Ba5BiSbO2 (No. 123), p-type conduction; r²SCAN with spin–orbit coupling (remark: The undoped crystal's own electrons and holes change the coefficient by 10 μV/K or more up to 10¹⁸ per cm³ at 600 K and up to 10¹⁹ at 900 K, and the second set's often at heavier doping and lower temperature too. Those values, of which some even have their sign reversed, hang on the gap, and on giving electrons and holes the same relaxation time. r2SCAN usually makes a gap too narrow. HSE06 gives these bands a gap of 0.52 eV); thermoelectric power (TEP) at 900 K with doping of 1e+19 per cubic centimetre 235 μV/K; thermoelectric power (TEP) at 900 K with doping of 1e+20 per cubic centimetre 189 μV/K; thermoelectric power (TEP) at 900 K with doping of 1e+21 per cubic centimetre 80 μV/K
CaAl2As2O7 (No. 155), at T = 300 K; DFT-r2SCAN; cubic force at classical thermal amplitudes (% of harmonic) 15; four-phonon scattering as a percentage of all scattering of heat-carrying phonons 10; percentage of lattice thermal conductivity from wave-like tunnelling 5
GaNbVO6 (No. 102); r²SCAN+U; maximum integrated spin magnetization within an atomic sphere 0.81 μB; stabilization energy of the best altermagnetic state over the best competing magnetic state -0.2 meV per magnetic atom
L12 CrPt3 (Pm-3m); WC; net magnetic moment μ 0.7 μB/atom; vs expt.: saturation moment per atom 0.63 μB (spontaneous magnetization)
AgCu2GeS4 (I-42m); DFT-r2SCAN; imaginary part of the interband dielectric function at 0.5 eV 17; imaginary part of the interband dielectric function at 0.75 eV 6.1; imaginary part of the interband dielectric function at 1 eV 3.8; imaginary part of the interband dielectric function at 1.25 eV 1.6; imaginary part of the interband dielectric function at 1.5 eV 0.90; imaginary part of the interband dielectric function at 2 eV 0.40
Pb2P2O7 (No. 2); r²SCAN shifted to the HSE06 gap with spin–orbit coupling; photon energy at which the direct absorption coefficient reaches 1 μm⁻¹ 4.96 eV; calculated absorption edge offset above Eg 0.24 eV; photon energy at which the direct absorption coefficient reaches 10 μm⁻¹ 5.33 eV; coefficient of direct absorption for 589 nm light 0.00 per μm; maximum theoretical PV efficiency for a 0.5-micrometer-thick absorber (direct absorption only) 0.0 %
Sc16IrZnGa6Al8 (No. 225); DFT-PBEsol; bulk modulus B 85 GPa
Sr3CaS4 (Cmmm); AFQMC on cohesion (against r²SCAN); cohesive energy correction ΔE_coh from AFQMC -0.03 eV atom⁻¹
MgAu12Al6 (No. 148); DFT-r2SCAN; Al quadrupolar coupling constant CQ (absolute value) 8.56 MHz; position of the highest-frequency peak in the aluminum NQR spectrum 2.27 MHz
Sr2HgBi2 (No. 36); r²SCAN+rVV10; N(EF) with SOC 0.03 per eV per atom
NiZr2Se6 (C2/m); r²SCAN+rVV10; position of the reflectivity dip 480 nm; R at the reflectance dip 30 %
CoNi2Sn (No. 123); DFT-PBEsol; cell volume per atom 12 Å^3/atom
AuHg2Sn (No. 64); r²SCAN+rVV10; net magnetic moment μ 0.0 μB/atom
Mg2Ir3PdSn4 (No. 115); DFT-r2SCAN; bandwidth of hyperbolic dispersion 0.00 eV; absorptive part ε2 of the interband dielectric function averaged from 800 to 2500 nm 34
SrCa2Zn2, slab cut parallel to the (100) plane, ~9 Å thick, indexed on the ordered crystal's axes; optB88-vdW; work function 2.9 eV
Mg26O25 (No. 47); DFT-PBEsol; net magnetic moment μ 0.0 μB/atom
ordered Hf0.5Zr0.5O2 (No. 7), Mg dopant on a Hf site paired with a La dopant on a Hf site (Mg_Hf–La_Hf), ordered alloy phase; DFT-HSE06 (remark: the host may rearrange around La_Hf–Mg_Hf(+2); the host may rearrange around La_Hf(+1); the host may rearrange around Mg_Hf(+1); a lower state of Mg_Hf(+1) may be missing); Eb ((La_Hf–Mg_Hf)•• formed from La_Hf• + Mg_Hf•, positive means attraction) 0.95 eV
film of Sn (110) on AlB2-type YSi2 (10-10); r²SCAN+rVV10; work of separation 1.40 J m⁻²; minimum atom–atom distance between film and substrate 2.73 angstrom; junction contact potential -0.0492 eV
Y2RhIrB2N2 (P-4m2); DFT-r2SCAN; Y 4d projected DOS at the Fermi level (states/eV per Y atom) 0.18; Rh 4d projected DOS at the Fermi level (states/eV per Rh atom) 0.36; Ir 5d projected DOS at the Fermi level (states/eV per Ir atom) 0.32; B 2p projected DOS at the Fermi level (states/eV per B atom) 0.094; N 2p projected DOS at the Fermi level (states/eV per N atom) 0.041
C15H18N2O (No. 2); r²SCAN+rVV10; electron effective mass at 9° from the a axis 1.8 m₀; effective electron mass along a direction 15° from [010] 4.5 m₀
SnW3O9 (P6/mmm); DFT-r2SCAN; plasma energy (minimum over polarisation directions) 2.87 eV; median-to-maximum ratio of the plasma frequencies along the three principal axes 0.46; solar absorptance αs (flat surface) 54 %; plasmonic quality factor −ε1/ε2 at 555 nm 0.00; R at 555 nm 38 %
KGaSi (No. 187); DFT-r2SCAN (remark: doubtful); me* 0.50 m₀
film of BaAl2O4 (0001) on MoSe2 (0001), fit 2; r²SCAN+rVV10 with HSE06 band edges; valence-band offset (BaAl2O4 minus MoSe2) -1.14 eV; conduction-band offset (BaAl2O4 minus MoSe2) 3.10 eV
NbGe2 (102) surface (No. 62); DFT-r2SCAN; surface energy 1.3 J m⁻²